Computed values

| crystal | symmetry | case | method | remark | result | lab value |
|---|---|---|---|---|---|---|
| Cr3 Mg2 Ni1 S8 | No. 166 | - | r2SCAN | - | rms displacement along one axis at 298 K (Mg) 0.097 Å; rms displacement along one axis at 298 K (Ni) 0.080 Å; rms displacement along one axis at 298 K (Cr) 0.083 Å; rms displacement along one axis at 298 K (S) 0.095 Å | - |
| Sc2 Si4 Ti3 | No. 14 | (110) facet | r2SCAN | - | surface energy 2.0 J/m2 | - |
| Ag3VO4 (silver orthovanadate) | No. 31 | - | r2SCAN | - | energy above hull 34 meV/atom; cohesive energy 4.31 eV/atom; density 6.08 g/cm³ | - |
| Al1 As2 Ga3 Sb2 | No. 115 | - | r²SCAN+rVV10 | - | density 5.14 g/cm³; energy above competing phases 31 meV/atom; cohesive energy 3.40 eV/atom | - |
| As4 Ca4 Hg1 Zn3 | No. 1 | - | HSE06 | - | volume 24 Å³/atom | - |
| Bi2 Sb3 Sc6 Te1 | No. 12 | - | r²SCAN+rVV10 | - | interband ε2 (0.5 eV) 4.5; interband ε2 (0.75 eV) 8.6; interband ε2 (1 eV) 11; interband ε2 (1.25 eV) 12; interband ε2 (1.5 eV) 13; interband ε2 (2 eV) 14 | - |
| CaPtBi | P63mc | - | r2SCAN | - | interband ε2 (0.5 eV) 12; interband ε2 (0.75 eV) 6.7; interband ε2 (1 eV) 3.3; interband ε2 (1.25 eV) 10; interband ε2 (1.5 eV) 32; interband ε2 (2 eV) 8.2 | - |
| In(110) (I4/mmm)/TaAs2(20-1) (C2/m) | - | - | r²SCAN+rVV10 | - | work of separation 1.54 J/m²; shortest distance across 2.77 Å; contact potential -1.02 eV | - |
| Nb1 Rh4 Ti3 | No. 51 | - | r2SCAN | - | energy of formation -0.7 eV/atom | - |
| Au4 Ba7 Zn1 | No. 8 | - | r2SCAN | - | net spin moment (with spin-orbit coupling) 0.28 μB per formula unit | - |
| ScFeRh2 | P4/mmm | - | r2SCAN | - | interband ε2 (0.5 eV) 53; interband ε2 (0.75 eV) 34; interband ε2 (1 eV) 33; interband ε2 (1.25 eV) 40; interband ε2 (1.5 eV) 35; interband ε2 (2 eV) 26 | - |
| albertiniite (FeSO3·3H2O) | - | - | r²SCAN+U+rVV10 | Two compounds that might be among its lowest competing phases, Fe7S8 (from the Materials Project, space group C2/c, with 30 atoms in its primitive cell) and Fe7S8 (from the Materials Project, space group P3_121, with 45 atoms in its primitive cell), went uncalculated, so the energy above the hull may be too low | energy above hull 33 meV/atom | - |
| C15H12N2OS | No. 2 | - | r²SCAN+rVV10 | - | distance to the next valence band 0.00 eV | - |
| Ca2MnP2 | Ibam | - | r2SCAN | - | energy above hull 0.0 meV/atom; cohesive energy 4.02 eV/atom; density 2.96 g/cm³ | - |
| Cd5SSe4 | I4/mmm | - | MACE-MPA-0 (machine-learned potential) | - | lowest optical phonon at the zone centre (negative if imaginary) 17.66 cm⁻¹ | - |
| Cr1 O5 Ta1 | No. 62 | - | r²SCAN+U | - | magnetisation 0.10 T; spin polarisation at Fermi level 100 % | - |
| Ba1 Sr15 | No. 123 | - | r2SCAN | - | net moment 0.2 μB/atom | - |
| B2 P1 Re5 | No. 140 | (114) facet | r2SCAN | - | surface energy 2.3 J/m2 | - |
| C11H8BrN3O | No. 2 | - | r²SCAN+rVV10 | - | computed least direct gap 2.66 eV | - |
| S4 Sc3 | No. 65 | - | r2SCAN | - | net moment 0.0 μB/atom | - |
| Cl6 Co1 K1 Mg1 | No. 149 | - | r²SCAN+U+rVV10 | - | energy above hull 80 meV/atom; density 2.48 g/cm³ | - |
| Sr2GaCmO5 | No. 69 | - | HSE06 | - | computed band gap 4.6 eV | - |
| Tb5S7 | C2/m | - | r2SCAN | - | reflectance (450 nm) 20 %; reflectance (550 nm) 15 %; reflectance (633 nm) 14 %; reflectance (650 nm) 14 % | - |
| SrSi2 | P4332 | holes | HSE06 + SOC | - | Seebeck coefficient at 900 K (doping 1e+18 per cm³) 85 μV/K; Seebeck coefficient at 900 K (doping 1e+19 per cm³) 88 μV/K; Seebeck coefficient at 900 K (doping 1e+20 per cm³) 111 μV/K; Seebeck coefficient at 900 K (doping 1e+21 per cm³) 70 μV/K | - |
| F2 K1 Li1 | No. 166 | - | r2SCAN | doubtful: two programs disagree under PBEsol | lowest optical phonon at the zone centre (negative if imaginary) -46.17 cm⁻¹ | - |
| Br2 Cl4 Te1 Tl2 | No. 139 | - | LAK | - | volume 31 Å³/atom | - |
| double perovskite lanthanum magnesium titanate | - | based on the r2SCAN crystal structure | HISS | - | computed least direct gap 5.73 eV | - |
| B1 F1 Se1 | No. 156 | - | r²SCAN+rVV10 | - | shear modulus 27.8 GPa; Young's modulus 66.5 GPa; Poisson ratio 0.20; density 3.81 g/cm³; hydrostatic bulk modulus 24.6 GPa; universal anisotropy index 9.3 | - |
| SrPd3As2 | C2/m | - | r2SCAN | - | states at the Fermi level 0.47 per eV per atom | - |
| GaN (gallium mononitride) | - | uniaxial strain ∥ [1-100]: +1.2% | Tersoff (force field) | - | volume 11 Å³/atom | unstrained GaN (P63mc): volume = 11.52 Å³/atom (diffraction) |
| Cu8Zn2Ga | Immm | - | r2SCAN | - | energy of formation 0.0 eV/atom | - |
| Ba2PdPt3As4 | P-4m2 | - | r2SCAN | - | reflectance (450 nm) 31 %; reflectance (550 nm) 42 %; reflectance (633 nm) 53 %; reflectance (650 nm) 55 % | - |